First-principles data

| compound | space group | functional | remark | top zone-centre optical mode [cm^-1] | experimental value |
|---|---|---|---|---|---|
| rock salt lithium bromide | Fm-3m | r²SCAN | without LO-TO splitting | 159 | LiBr (Fm-3m): highest zone-centre phonon 171 cm⁻¹ (film, 295 K, far-infrared transmission minimum) |
| BaAlIrO6 | P312 | r²SCAN | without LO-TO splitting | 754 | - |